HoPd3S4 (NaPt3O4 type, Pm-3n, Z = 2, powder diffraction) by measurement -> volume of the conventional unit cell 292 Å³, or 18.25 Å³ per atom
AgAuF6 (R-3, hexagonal axes, Z = 3) by measurement -> volume of the conventional unit cell 363.8 Å³, or 15.16 Å³ per atom